C49 ZrSi2: theory against experiment

### Volume
| source | value | notes |
|---|---|---|
| expt. | 16.79 Å³/atom | diffraction |
| PBE | 16.8 Å³/atom | calculated |
| OFR2 | 16.56 Å³/atom | calculated |
| BLYP | 17.78 Å³/atom | calculated |
| revTPSS | 16.38 Å³/atom | calculated |
| vdW-DF | 17.67 Å³/atom | calculated |
| B3LYP | 17.29 Å³/atom | calculated |
| vdW-DF-cx | 16.52 Å³/atom | calculated |
| MACE-MPA-0 (machine-learned potential) | 16.71 Å³/atom | calculated |
| LDA | 16.02 Å³/atom | calculated |
| PET-MAD-S 1.6 (machine-learned potential) | 16.74 Å³/atom | calculated |
| PBEsol | 16.31 Å³/atom | calculated |
| PET-OMAD-S (machine-learned potential) | 16.3 Å³/atom | calculated |
| r²SCAN | 16.75 Å³/atom | calculated |
| HSE06 | 16.55 Å³/atom | calculated |

### Poisson's ratio
| source | value | notes |
|---|---|---|
| expt. | 0.22 | - |
| r2SCAN+D3 | 0.19 | calculated |
| rVV10 | 0.197 | calculated |
| LDA | 0.199 | calculated |
| BEEF-vdW | 0.194 | calculated |
| SCAN | 0.195 | calculated |
| PBE | 0.198 | calculated |
| revPBE | 0.197 | calculated |
| HSE06 | 0.186 | calculated |
| r²SCAN | 0.193 | calculated |
| revPBE+D3 | 0.186 | calculated |
| PBEsol | 0.197 | calculated |
| PBE+D3 | 0.193 | calculated |
| RPBE | 0.197 | calculated |
| vdW-DF3-opt2 | 0.197 | calculated |

### Thermal expansion at 300 K
| source | value | notes |
|---|---|---|
| expt. | 8.6 10⁻⁶/K | 293 to 1343 K |
| expt. | 8.3 10⁻⁶/K | - |
| PBEsol | 8.085 10⁻⁶/K | calculated |
| PET-OMAD-S (machine-learned potential) | 8.908 10⁻⁶/K | calculated |
| r²SCAN | 8.5 10⁻⁶/K | calculated |

### Lattice thermal conductivity at 300 K
| source | value | notes |
|---|---|---|
| expt. | 0.15 W/(cm K), or 15 W/(m K) | thermal conductivity, orthorhombic |
| expt. | 15.6 W/(m K) | thermal conductivity, 293 K |
| r²SCAN | 23 W/(m K) | calculated |

### Density
| source | value | notes |
|---|---|---|
| expt. | 4.9 g/cm³ | theoretical density |
| expt. | 4.88 g/cm³ | orthorhombic, theoretical density |
| expt. | 4.87 g/cm³ | orthorhombic |
| expt. | 4860 kg/m³, or 4.86 g/cm³ | orthorhombic |
| PBE | 4.856 g/cm³ | calculated |
| r2SCAN+rVV10 | 4.9 g/cm³ | calculated |
| PBEsol | 5 g/cm³ | calculated |
| r²SCAN | 4.87 g/cm³ | calculated |

### Heat capacity at 300 K
| source | value | notes |
|---|---|---|
| expt. | 67.8 J/(mol K) | heat capacity, 298 K |
| expt. | 64.71 J/(mol K) | heat capacity, 298.15 K |
| r²SCAN | 66.9 J/(K mol ZrSi2) | calculated |
| PBEsol | 66.48 J/(K mol ZrSi2) | calculated |
| PET-OMAD-S (machine-learned potential) | 66.45 J/(K mol ZrSi2) | calculated |

### Formation energy
| source | value | notes |
|---|---|---|
| expt. | -159.4 kJ/mol, or -0.5507 eV/atom | formation enthalpy, orthorhombic, 298 K |
| expt. | -159.5 kJ/mol, or -0.551 eV/atom | formation enthalpy, orthorhombic |
| LDA | -0.755 eV/atom | calculated |
| HSE06+D3 | -0.834 eV/atom | calculated |
| SevenNet-0 (machine-learned potential) | -0.651 eV/atom | calculated |
| vdW-DF2 | -0.34 eV/atom | calculated |
| optB86b-vdW | -0.681 eV/atom | calculated |
| PBE | -0.665 eV/atom | calculated |
| PET-OMat (a learned potential that was trained on PBE), at its own relaxed structure and not DFT's | -0.646 eV/atom | calculated |
| vdW-DF3-opt2 | -0.685 eV/atom | calculated |
| PET-OMATPES (a learned potential that was trained on r2SCAN), at its own relaxed structure and not DFT's | -0.665 eV/atom | calculated |
| PBEsol | -0.761 eV/atom | calculated |
| PET-OMat-S (machine-learned potential) | -0.646 eV/atom | calculated |
| HSE06 | -0.707 eV/atom | calculated |
| PBE0 | -0.705 eV/atom | calculated |
| r²SCAN | -0.658 eV/atom | calculated |

### Debye temperature
| source | value | notes |
|---|---|---|
| expt. | 678 K | - |
| PBEsol | 588 K | calculated |
| PBE | 566.7 K | calculated |
| r²SCAN | 581.3 K | calculated |
| HSE06 | 603.8 K | calculated |
| PET-MAD-S 1.6 (machine-learned potential) | 559.3 K | calculated |
| PET-OMAD-S (machine-learned potential) | 561.1 K | calculated |

### Young's modulus
| source | value | notes |
|---|---|---|
| expt. | 234.8 GPa | orthorhombic |
| expt. | 259.97 GPa | - |
| expt. | 263 GPa | 293 K |
| expt. | 268 GPa | 293 K |
| PET-OMAD-S (machine-learned potential) | 225.4 GPa | calculated |
| BLYP | 189 GPa | calculated |
| PBE | 228 GPa | calculated |
| PBE+D3 | 252 GPa | calculated |
| LAK | 238 GPa | calculated |
| vdW-DF2 | 182 GPa | calculated |
| r2SCAN+D4 | 246 GPa | calculated |
| r²SCAN | 240 GPa | calculated |
| LDA | 255 GPa | calculated |
| PBEsol | 246.4 GPa | calculated |
| r2SCAN+rVV10 | 245 GPa | calculated |
| revPBE+D3 | 266 GPa | calculated |
| vdW-DF-cx | 241 GPa | calculated |
| HSE06 | 257.1 GPa | calculated |

### Band gap
| source | value | notes |
|---|---|---|
| expt. | 0 eV | metallic, no gap |
| r²SCAN | 0.00 eV | calculated |
| MS-B86bl | 0.00 eV | calculated |
| rVV10 | 0.00 eV | calculated |
| SCAN+rVV10 | 0.00 eV | calculated |
| MS-PBEl | 0.00 eV | calculated |
| PBEsol | 0.00 eV | calculated |
| HSE06 | 0.00 eV | calculated |
| optB86b-vdW | 0.00 eV | calculated |
| LDA (VWN) | 0.00 eV | calculated |
| TPSS | 0.00 eV | calculated |
| revPBE | 0.00 eV | calculated |
| PBE | 0.00 eV | calculated |
| LDA | 0.00 eV | calculated |
| HISS | 0.00 eV | calculated |